Calculations on orthorhombic Rb2Pd3S4 (Fmmm, No. 69) with HSE06 yield a calculated electronic band gap of 2.20 eV.
Calculations on cubic V3Fe5 (Im-3m, No. 229) with r2SCAN yield an unscreened intraband plasma energy of 4.65 eV, a lowest-energy plasmon of 7.11 eV, a total solar absorptance of an opaque surface of 41 %, a VLT (10 nm film) of 21 % and a mean interband ε″ (800–2500 nm) of 37.
With r2SCAN, we obtain for tetragonal BaCo2AsP (I4mm, No. 107) a number of electrons in occupied 5p states per Ba atom of 6.0, an occupied Ba 5p band center relative to the Fermi level of -14.04 eV, a number of electrons in occupied 3d states per Co atom of 8.0, an occupied Co 3d band center relative to the Fermi level of -2.11 eV, a number of electrons in occupied 4s states per As atom of 1.7 and an occupied As 4s band center relative to the Fermi level of -11.71 eV.
Calculations on trigonal Pb3Sn3S4Se2 (P3m1, No. 156) (uniaxially strained by +1% along [0001]) with N12 yield an atomic volume of 26.3 Å^3/atom.
With r²SCAN+rVV10, we obtain for BaY2Se4 (Cmcm) an electron effective mass along [100] of 0.27 m0, a conduction-band effective mass along b of 0.61 m0 and a c-axis electron effective mass of 1.1 m0.
Calculations on monoclinic Zn2InRuO6 (C2/c, No. 15) with r2SCAN yield a spacing between the uppermost valence band and the next one of like spin of 0.01 eV.
Calculations on orthorhombic Cr2Te2BrI (Pmm2, No. 25) (alternating spin-up and spin-down (010) planes) with r²SCAN+rVV10 yield a magnetic moment of 0.01 μB per atom.
With r²SCAN+rVV10, we obtain for Cmcm Y3Ge4(001) on I4/mcm TlInSe2(100) (remark: this method failed a lab check: work of separation) a W_sep of 0.926 J/m².
With HSE06, we obtain for trigonal KSnIO6 (P312, No. 149) an atomic volume of 16.2 Å^3/atom.
With r²SCAN+rVV10, we obtain for triclinic FeC6H2O4N2·2H2O (P-1, No. 2) an elastic constant C44 of 20.7 GPa, an elastic constant C55 of 38.0 GPa, an elastic constant C66 of 14.6 GPa, an elastic constant C14 of 10.4 GPa, an elastic constant C15 of -36.3 GPa and an elastic constant C16 of -19.1 GPa.
Calculations on half-Heusler CoMnTe with r2SCAN yield an interband contribution to ε2 at 0.5 eV of 11, an interband contribution to ε2 at 0.75 eV of 4.2, an interband contribution to ε2 at 1 eV of 3.5, an interband contribution to ε2 at 1.25 eV of 6.2, an interband contribution to ε2 at 1.5 eV of 8.1 and an interband contribution to ε2 at 2 eV of 12.
Calculations on CuAl2-type AgIn2 with SevenNet-0 (machine-learned potential) yield an atomic volume of 23.6 Å^3/atom. As measured, it has a volume of 22.17 Å³/atom (diffraction).